First-principles data

Crystal & Symmetry & System & experiment & Theory & Remark & Result \\
\hline
Pt₂ZrIn & No. 194 & - & - & r2SCAN & - & calculated energy gap 0.00 eV \\
Mo₂N (dimolybdenum nitride) & No. 58 & - & Mo2N (I41/amd): volume 11.76 Å³/atom (diffraction) & PBEsol & - & cell volume per atom 11.9 A^3/atom \\
Ca3VN3 & P63/m & - & - & HSE06 & - & calculated energy gap 1.68 eV \\
Fr₅Pb₂F₉ & No. 139 & - & - & r2SCAN & - & cell volume per atom 26.5 A^3/atom \\
InGaCl₄ & No. 52 & - & - & r²SCAN+rVV10 with independent particles and HSE06's gap, at 589 nm & - & optical birefringence at λ = 589 nm (provided ħω is below the direct bandgap) 0.047; refractive index at 589 nm (for photon energies below the direct gap) 1.93 \\
YAcF₆ & No. 174 & - & - & an estimate of Ce³⁺'s light (PBEsol ΔSCF and a learned potential's force constants) & - & estimated Stokes shift for trivalent cerium 0.27 eV; est. emission FWHM per band (Ce³⁺ doublet, 300 K) 204 meV \\
CuNi2Si & Fm-3m & - & - & r2SCAN & - & density of electronic states g(E) within roughly 0.2 eV on either side of the Fermi level 0.494 states/eV per atom; avg. Fermi velocity vF 6.348 10⁵ m/s \\
PdPtCu & No. 10 & - & - & r2SCAN & - & cell volume per atom 14.0 A^3/atom \\
Li₂ZrN₂ (lithium zirconium nitride) & No. 164 & (10-11) surface plane, 7.5 Å thick layer & - & PBE & - & valence band maximum below the vacuum level 3.44 eV \\
antifluorite dimagnesium stannide & No. 225 & biaxial ε∥ = -1.5%, (001) plane & unstrained Mg2Sn (antifluorite, Fm-3m): band gap 0.33 eV (0 K) & r2SCAN & doubtful: the gap is so narrow that the bands may be crossed or inverted & calculated energy gap 0.11 eV \\
Ag3Sn & Pm-3m & - & Ag3Sn (Pmmn): band gap 0 eV (a metal, no gap) & PBEsol & - & calculated energy gap 0.00 eV \\
SbOF₃ & No. 2 & - & - & r²SCAN+rVV10 with independent particles and HSE06's gap, at 589 nm & - & optical birefringence at λ = 589 nm (provided ħω is below the direct bandgap) 0.101; refractive index at 589 nm (for photon energies below the direct gap) 1.64 \\